DFT results

NaH3PNO3 (space group P63), Ag_{Na} center, on 1 of 6 sublattice sites by r2SCAN -> cell parameter a 5.763 Å, mean distance between the dopant and its 6 nearest neighbours 2.483 Å, lattice volume change on a per-atom basis 1.415 %
VMo4Si10 (space group I4/mmm), Sb_{Si} center (site 5 of 5), 5% Sb substitution by r2SCAN -> cell parameter a 3.209 Å, cell length c 39.41 Å, mean distance between the dopant and its 10 nearest neighbours 2.715 Å, lattice volume change on a per-atom basis 2.489 %
CrFeRh14 (space group P4/mmm) by r2SCAN (remark: doubtful) -> cell parameter a 5.367 Å, cell length c 7.568 Å
ordered ZnSn0.5Ge0.5P2 (space group I-4) by r2SCAN -> cell parameter a 5.548 Å, cell length c 11.04 Å, ρ 4.360 g cm⁻³, average nearest-neighbor distance 2.372 Å, shortest bond length from P to its first coordination sphere 2.344 Å, maximum distance from P to its first-shell neighbors 2.509 Å
Zr8SiC3 (space group R-3m) by r2SCAN -> cell parameter a 6.739 Å, cell length c 17.36 Å, ρ 5.791 g cm⁻³, average nearest-neighbor distance 2.324 Å, shortest bond length from Zr to its first coordination sphere 2.295 Å, maximum distance from Zr to its first-shell neighbors 2.544 Å
cubic BaTiO3 (space group Pm-3m) by HSE06 -> cell parameter a 3.976 Å; vs experiment: a = 4.01 Å (cubic perovskite, just above 120 C)
YRhIn2 (space group Cmcm) by r2SCAN -> cell parameter a 4.382 Å, b lattice parameter 10.18 Å, cell length c 7.765 Å, ρ 8.086 g cm⁻³, average nearest-neighbor distance 2.777 Å, shortest bond length from Y to its first coordination sphere 2.873 Å
stephanite (Ag5SbS4) by LDA (remark: it relaxed far from the starting structure) -> cell parameter a 7.562 Å, b lattice parameter 12.241 Å, cell length c 8.187 Å; vs experiment: a = 7.84, b = 12.47, c = 8.54 Å (diffraction, on the paper's own axes)
MgHgZnSe3 (space group P3m1), -1% equibiaxial strain in (11-20) by HSE06 -> cell parameter a 4.186 Å, cell length c 10.19 Å, ρ 5.612 g cm⁻³, average nearest-neighbor distance 2.526 Å, shortest bond length from Se to its first coordination sphere 2.452 Å, maximum distance from Se to its first-shell neighbors 2.644 Å
LaPtSn (space group P-6m2) by r2SCAN -> cell parameter a 4.702 Å, cell length c 3.921 Å, ρ 10.01 g cm⁻³, average nearest-neighbor distance 2.926 Å, average distance from La to its 12 nearest neighbors 3.349 Å
rock-salt barium sulfide (space group Fm-3m) by vdW-DF3-opt2 -> cell parameter a 6.362 Å; vs experiment: a = 6.385 Å (NaCl type)
NbGeAs (space group P4/nmm) by r2SCAN -> cell parameter a 3.586 Å, cell length c 7.945 Å
scheelite-type barium tungstate (space group I41/a) by HSE06 -> cell parameter a 5.659 Å, cell length c 12.72 Å, ρ 6.279 g cm⁻³, average nearest-neighbor distance 1.945 Å, shortest bond length from W to its first coordination sphere 1.783 Å, maximum distance from W to its first-shell neighbors 1.783 Å; vs experiment: a = 5.614, c = 12.715 Å (tetragonal), density 6.4 g/cm³ (tetragonal)
rock-salt CaS (space group Fm-3m) by r2SCAN0 -> cell parameter a 5.696 Å; vs experiment: a = 5.69 Å (cubic)
zinc-blende beryllium selenide (space group F-43m), Te_{Be} center, on 1 of 27 sublattice sites by r2SCAN -> cell parameter a 5.228 Å, mean distance between the dopant and its 4 nearest neighbours 2.761 Å, lattice volume change on a per-atom basis 3.540 %
Au4H4SeS3 (space group Cm) by r2SCAN+D3(BJ) -> cell parameter a 11.91 Å, b lattice parameter 7.031 Å, cell length c 6.206 Å, ρ 7.207 g cm⁻³, average nearest-neighbor distance 1.695 Å, lattice angle β of the conventional cell 120.9 degrees
Mg4HgPbSe4Te2 (space group Cm) by HSE06 -> cell parameter a 7.622 Å, b lattice parameter 13.77 Å, cell length c 7.014 Å, ρ 4.854 g cm⁻³, average nearest-neighbor distance 2.646 Å, lattice angle β of the conventional cell 90.88 degrees
V3Ni (space group Pm-3n), -2% strain applied along the [111] axis by r2SCAN -> cell parameter a 4.631 Å, ρ 7.075 g cm⁻³, average nearest-neighbor distance 2.380 Å, shortest bond length from Ni to its first coordination sphere 2.572 Å, maximum distance from Ni to its first-shell neighbors 2.606 Å, average transverse strain 0.674 %; vs experiment: unstrained V3Ni (A15, Pm-3n): a = 4.71 Å
LuMoO4Br (space group P-1), +0.8% uniaxial strain along [001] by HSE06 -> cell parameter a 5.956 Å, b lattice parameter 6.559 Å, cell length c 6.998 Å, ρ 5.641 g cm⁻³, average nearest-neighbor distance 1.979 Å, shortest bond length from O to its first coordination sphere 1.737 Å
NiPdAuZn3 (space group I4/mmm), -0.75% biaxial strain in the (110) plane by r2SCAN -> cell parameter a 3.968 Å, cell length c 20.77 Å, ρ 11.34 g cm⁻³, average nearest-neighbor distance 2.588 Å, shortest bond length from Zn to its first coordination sphere 2.483 Å, maximum distance from Zn to its first-shell neighbors 2.985 Å
ordered Sr0.5Ca0.5P2 (space group C2), at p = 3 GPa by r2SCAN -> cell parameter a 6.581 Å, b lattice parameter 5.438 Å, cell length c 7.370 Å, ρ 3.300 g cm⁻³, average nearest-neighbor distance 2.438 Å, shortest bond length from Ca to its first coordination sphere 2.828 Å
Hf2Zr2RuRh3 (space group Pm), Amm2 site ordering, fraction of unlike pairs = 40% by r2SCAN -> cell parameter a 3.257 Å, b lattice parameter 4.436 Å, cell length c 9.916 Å, ρ 11.15 g cm⁻³, average nearest-neighbor distance 2.702 Å
Zn17AgSe18 (space group R3m) by r2SCAN -> cell parameter a 12.02 Å, cell length c 19.79 Å
YAP (yttrium orthoaluminate), Pb_{Y} center, on 1 of 8 sublattice sites by r2SCAN -> cell parameter a 5.329 Å, b lattice parameter 7.407 Å, cell length c 5.199 Å, mean distance between the dopant and its 8 nearest neighbours 2.484 Å, lattice volume change on a per-atom basis 0.818 %
natrotantite (Na2Ta4O11) by B3LYP -> cell parameter a 6.265 Å, cell length c 36.885 Å; vs experiment: a = 6.208, c = 36.659 Å (hexagonal)
germanium carbide (GeC) (space group R3m) by r2SCAN -> cell parameter a 3.228 Å, cell length c 71.39 Å, ρ 5.892 g cm⁻³, average nearest-neighbor distance 1.977 Å, minimum nearest-neighbour distance for Ge 1.977 Å
rock-salt lead selenide (space group Fm-3m) by HSE06 -> cell parameter a 6.171 Å, ρ 8.087 g cm⁻³, average nearest-neighbor distance 3.086 Å, shortest bond length from Pb to its first coordination sphere 3.086 Å, maximum distance from Pb to its first-shell neighbors 3.086 Å; vs experiment: a = 6.12 Å (cubic, 298 K), density 8.1 g/cm³ (clausthalite, cubic, single crystal)
diamond-cubic Ge (space group Fd-3m) by RPBE -> cell parameter a 5.816 Å; vs experiment: a = 5.657 Å (300 K)
CuSiO3·H2O (space group R-3) by LDA -> cell parameter a 14.379 Å, cell length c 7.627 Å; vs experiment: a = 14.61, c = 7.8 Å (dioptase (phenacite type), 298 K, X-ray diffraction)
thallium selenate (Tl2SeO4) (space group Pnma) by B3LYP (remark: it relaxed far from the starting structure) -> cell parameter a 8.371 Å, b lattice parameter 6.037 Å, cell length c 11.874 Å; vs experiment: a = 7.927, b = 6.086, c = 10.934 Å (291 K, diffraction, on the paper's own axes)
K3GdF6 (space group P21/c) by HSE06 -> cell parameter a 6.393 Å, b lattice parameter 6.647 Å, cell length c 11.059 Å, interaxial angle β 124.06 degrees; vs experiment: a = 6.376, b = 6.592 Å (single crystal, single-crystal X-ray diffraction, on the paper's own axes)
1T-niobium diselenide, -2.4% strain applied along the [11-20] axis by r2SCAN+D3(BJ) -> cell parameter a 3.476 Å, cell length c 6.275 Å, ρ 6.443 g cm⁻³, average nearest-neighbor distance 2.590 Å, shortest bond length from Nb to its first coordination sphere 2.590 Å, maximum distance from Nb to its first-shell neighbors 2.600 Å; vs experiment: unstrained NbSe2 (CdI2 type, P-3m1): a = 3.53, c = 6.29 Å (listed with 1050 C); unstrained NbSe2 (P63/mmc): density 6.3 g/cm³